Computed values

r²SCAN+rVV10 gives C11H19N4O4P in P-1 a formation energy of -0.4 eV/atom.
r²SCAN+rVV10 predicts that Ti6C in P-31m (remark: doubtful: it includes the strain energy of another functional's geometry) has a formation energy of -0.3 eV/atom.
optB88-vdW gives Ba1 C4 N4 Pb1 S4 in C2 (remark: doubtful: it includes the strain energy of another functional's geometry) a formation energy of -0.3 eV/atom.
r²SCAN+rVV10 gives La1 P2 Rb3 S8 in P2$_1$ a formation energy of -1.3 eV/atom.
DFT-r2SCAN predicts that Al2 Ca4 Mg1 in R$\bar{3}$m has a formation energy of -0.1 eV/atom.
DFT-r2SCAN gives Al3 Ca2 Ru1 in P6$_3$/mmc a formation energy of -0.4 eV/atom.
When O2 Ru1 (P42/mnm) is measured, the formation enthalpy is -72 kcal/mol (298 K). B3LYP predicts that O2 Ru1 in P4$_2$/mnm has a formation energy of -1.2 eV/atom.
MACE-MPA-0 (machine-learned potential) gives Ge1 Na2 O3 in Cmc2$_1$ a formation energy of -1.9 eV/atom.
OFR2 predicts that Hf2Zr2CN3 in Pmm2 (remark: doubtful: it includes the strain energy of another functional's geometry) has a formation energy of -1.8 eV/atom.
DFT-r2SCAN gives In3 Pd4 Y1 in P4/mmm a formation energy of -0.7 eV/atom.
DFT-HSE06 predicts that Bi1 Rb1 S1 Te1 in R3m has a formation energy of -0.7 eV/atom.
DFT-r2SCAN gives Ag2 Al3 Ba2 in C2/m a formation energy of -0.2 eV/atom.
Measurements on CaSiO3 (P-1) find a formation enthalpy of -1635 kJ/mol (298 K, Kubaschewski's thermochemical tables). r²SCAN+rVV10 gives breyite (CaSiO$_3$) a formation energy of -3.3 eV/atom.
MACE-MPA-0 (machine-learned potential) predicts that Bi1 Ga1 O6 Zn2 in R3 has a formation energy of -1.4 eV/atom.
DFT-r2SCAN gives Sc2FeSiGe in C2/m a formation energy of -0.7 eV/atom.
DFT-r2SCAN gives ordered Zr$_{0.5}$Ti$_{0.5}$Ta in F$\bar{4}$3m a formation energy of 0.1 eV/atom.